MoO$_3$ (#173) / HSE06 hybrid DFT / computed bandgap energy: 3.57 eV [observed: MoO3 (Pnma): band gap 2.8 eV (powder, diffuse reflectance)]
In$_4$ZnAu (#123) / r2SCAN meta-GGA / reflectivity at 450 nm: 77 % / reflectivity at 550 nm: 83 % / reflectivity at 633 nm: 81 % / reflectivity at 650 nm: 81 %
SrCaSn (Pnma) / HSE06 + spin-orbit coupling / Seebeck coefficient α at 300 K without doping: -348 uV/K / Seebeck coefficient α at 600 K without doping: -245 uV/K / Seebeck coefficient α at 900 K without doping: -213 uV/K
Mg$_3$TeSe$_2$ (#9), F at the Te position (F$_{Te}$) / r²SCAN+rVV10 with HSE06 band edges / ZPL (h⁺ capture at q = 0): 2.44 eV / relaxation energy E$_{rel}$ (hole capture, initial charge 0): 1.20 eV / average vibrational quantum for hole capture by a center of charge 0: 24 meV / S (Huang–Rhys, lower bound) for h⁺ capture at q = 0: 49.9 / classical barrier ΔE$_b$ for non-radiative hole capture in the 0 charge state: 0.32 eV / peak emission energy E$_{em}$ for hole capture at charge 0 (if radiative): 1.24 eV
Al$_4$GaRhSc (#123) / MS0 / computed bandgap energy: 0.00 eV
diamond cubic Si (#227), Ga–Na defect pair (Ga$_{Si}$–Na$_{i}$) / HSE06 hybrid DFT / complex binding energy (energy released on pairing) for Ga$_{Si}^{-}$ + Na$_{i}^{+}$ → (Ga$_{Si}$-Na$_{i}$)$^{0}$: 0.63 eV
Ir$_2$NiCr (#123) / r²SCAN + spin-orbit coupling / μ$_{orb}$ of Cr (spins ∥ c): -0.006 μ_B / orbital moment μ$_L$ of Cr for spins parallel to the a axis: 0.044 μ_B
VAg$_2$LiO$_4$ (#31) / DD-r²SCANH with spin-orbit coupling / computed bandgap energy: 3.67 eV
Tl$_2$Pd$_3$S$_2$ (#166) / r2SCAN meta-GGA / resistivity ρ$_a$ at T = 300 K: 65 μΩ·cm / ρ (I ∥ c) at 300 K: 70 μΩ·cm
Ge$_2$Si$_{11}$C (#44), +0.8% isotropic strain within the (100) plane / GGA-PBEsol / mean atomic volume: 18.9 Å^3/atom
CaSr$_4$F$_{10}$ (#87), hole transport / HSE06 + spin-orbit coupling / Seebeck coefficient S at T = 900 K and doping concentration 1e+18 cm⁻³: 944 uV/K / Seebeck coefficient S at T = 900 K and doping concentration 1e+19 cm⁻³: 746 uV/K / Seebeck coefficient S at T = 900 K and doping concentration 1e+20 cm⁻³: 548 uV/K / Seebeck coefficient S at T = 900 K and doping concentration 1e+21 cm⁻³: 351 uV/K
Ir8Co (I4/mmm) / HISS / DOS near E$_F$ (about ±0.2 eV): 0.674 states/eV per atom